DFT results

* a-B0.619N0.381:H (37 at.% H, mass density 2.572 g cm⁻³): r2SCAN (remark: a learned potential made the glass) DC dielectric constant 8.099
* wurtzite-stannite copper zinc silicon selenide, at 300 K: r2SCAN a-axis phonon thermal conductivity κph 5.0 W/(m·K), b-axis lattice thermal conductivity 4.3 W/(m·K), κL along c 5.4 W/(m·K)
* SrMgAg2 (P63/mmc, hexagonal): r2SCAN real dielectric function ε1(633 nm) -10, imaginary part of the dielectric function at 633 nm 5.4
* Be2Cd2HgSe5 (R3m, rhombohedral): PBEsol calculated density 5.917 g/cm³, mean nearest-neighbor separation 2.407 angstrom, lattice parameter a 4.006 angstrom, unit cell dimension c 50.78 angstrom, mean first-shell distance at the Se site 2.478 angstrom
* Al4Se3S2 (C2/m, monoclinic): PBEsol (remark: without LO-TO splitting) highest optical phonon frequency at Γ 361 1/cm
* SrLaMnWO6 (I-4, tetragonal): r²SCAN+U avg. Bader charge (Sr) 1.64 e, avg. Bader charge (La) 2.15 e, avg. Bader charge (Mn) 1.55 e, avg. Bader charge (W) 2.82 e, avg. Bader charge (O) -1.36 e
* schafarzikite-type MnSb2O4: r2SCAN maximum on-site magnetic moment 4.15 Bohr magnetons, saturation magnetisation μ_0M_s 0.00 T, energy gain of the FM state over the most stable alternative spin configuration -39 meV per magnetic atom; vs measured: ordered moment 4.32 μB (for Mn, at 5 K, by neutron diffraction, on a powder)
* Pd5Cu2Ag5 (C2/m, monoclinic): r2SCAN C_abs/V of a small sphere in water (400–700 nm) 22 μm²/μm³, C_abs/V of a small sphere in water (700–1350 nm) 5.7 μm²/μm³
* Cl interstitial at the interface between C49-TiSi2(010) and Si0.5Ge0.5(001), 0.81×10¹⁴ per cm²: r2SCAN (remark: the Fermi level reaches a band edge; an idealized interface; this method failed its lab check) ΔφBn, doped minus clean interface 0.14 eV
* Sc3CSe2 (Immm, orthorhombic): r2SCAN cell volume per atom 18 Å3/atom
* Ca2CoIrO6 (P21/c), (010) surface, ending in O over O, pattern: 1 of 2 that end so: r²SCAN+U outward relaxation of surface O atoms relative to the slab center -0.11 angstrom
* YBi15O24 (Pm, monoclinic): r2SCAN hole effective mass in the heaviest direction 5.62 m_0
* LiCo2GaSe4 (I-42m, tetragonal): r2SCAN lowest zone-center optical phonon frequency (negative if imaginary) 85.95 1/cm
* Sr3Co2Sn7 (Cmmm, orthorhombic): r2SCAN DOS(EF) 0.54 per eV per atom
* LiPdAu2O4 (C2/m, monoclinic): r2SCAN 4d orbital population per Pd atom (occupied states) 7.9, occupied Pd 4d band centre relative to EF -4.13 eV, 5d orbital population per Au atom (occupied states) 9.2, occupied Au 5d band centre relative to EF -4.01 eV, 2p orbital population per O atom (occupied states) 4.9, occupied O 2p band centre relative to EF -3.59 eV
* Ir2FeAl (Fm-3m, cubic): r2SCAN logarithmic volume derivative of the magnetic moment 0.29